Na3Mn(BO3)(PO4) (P2_1/m)
functional: hybrid DFT (HSE06)
computed band gap: 3.64 eV

Sr2FeO2F2 (I4/mmm)
functional: hybrid DFT (HSE06)
remark: doubtful
computed band gap: 1.95 eV

GaAlO3 (Pnma)
functional: DD-RSH-CAM with spin-orbit coupling
computed band gap: 7.02 eV
observed: GaAlO3 (alloy, R-3c): band gap 6.45 eV (film, XPS energy-loss onset)

CuPS (Pbcn)
functional: an optimally tuned hybrid with spin-orbit coupling
computed band gap: 1.30 eV

B2NP (P-4m2), +2% biaxial strain in (001), no Poisson relaxation
functional: hybrid DFT (HSE06)
computed band gap: 1.51 eV

KLiInCl3 (P2_1/m)
functional: r2SCAN+rVV10
computed band gap: 3.36 eV

PbGe4 (R3m)
functional: hybrid DFT (HSE06)
computed band gap: 0.00 eV

Y3Sb2S (11-20) surface (P-3m1), slab thickness = 12.5 Å
functional: HSE12s
computed band gap: 0.00 eV

La3SiN4F (Pnma)
functional: hybrid DFT (HSE06)
computed band gap: 3.03 eV

In6P3AsSb2 (P3m1)
functional: M06-SX
computed band gap: 0.00 eV

SnTe2 (Fdd2)
functional: hybrid DFT (HSE06)
computed band gap: 1.61 eV

Rb2TlNbCl6 (I4/m)
functional: hybrid DFT (HSE06)
computed band gap: 1.75 eV